rhombohedral LuCo(BO<sub>3</sub>)<sub>2</sub> (space group R-3, no. 148), temperature: 300, grain: 20 / Boltzmann equation in r²SCAN / BTE-calculated mean phonon thermal conductivity κ<sub>ph</sub> at 300 K using the r²SCAN functional 13.92 W/m·K / worst-direction phonon thermal conductivity k<sub>ph</sub> at 300 K (Boltzmann transport, r2SCAN) 12.81 W/m·K / ratio of maximum to minimum directional lattice thermal conductivity at 300 K from the Boltzmann transport equation with the r2SCAN functional 1.13 / mean phonon Γ/ω at 300 K (r2SCAN BTE) 0.9 % / proportion of κ<sub>L</sub> due to wave-like phonon tunnelling at 300 K (Boltzmann equation, r2SCAN) 2 % / lattice thermal conductivity κ<sub>L</sub> at 300 K with 20 nm grains (r2SCAN) 4.3 W/m·K
tetragonal BaSe<sub>3</sub> (barium triselenide) (space group P-42<sub>1</sub>m, no. 113) / HSE06 / computed E<sub>g</sub> 1.79 eV; vs measured: band gap = 1.6 eV (powder, optical absorption edge)
cubic NaLiS (space group P2<sub>1</sub>3, no. 198) / r²SCANh / computed E<sub>g</sub>^dir 4.07 eV / density 1.68 g/cm^3 / decomposition energy (negative if stable) 66 meV/atom
tetragonal HfMnRh<sub>2</sub> (space group P4/mmm, no. 123) / r2SCAN / density 11.57 g/cm^3 / decomposition energy (negative if stable) 33 meV/atom / cohesion energy 5.91 eV atom⁻¹ / total density of states (TDOS) at E<sub>F</sub> 0.20 per eV per atom
monoclinic Cu<sub>2</sub>GaAlO<sub>4</sub> (space group C2/m, no. 12) / PBE / total (electronic + ionic) dielectric constant 10.1
hexagonal Pr<sub>5</sub>Si<sub>3</sub>O<sub>12</sub>N (space group P6<sub>3</sub>/m, no. 176) / HSE06 (remark: 4f levels left out) / computed E<sub>g</sub>^dir 3.34 eV
orthorhombic TiP<sub>2</sub>Se<sub>2</sub>S<sub>4</sub> (space group Fdd2, no. 43) / r2SCAN / average volume per atom 27.9 Å³ per atom
rhombohedral Zr<sub>5</sub>B<sub>6</sub>H<sub>4</sub> (space group R-3m, no. 166) / PBE / rigidity modulus 144 GPa / elastic modulus (E) 347 GPa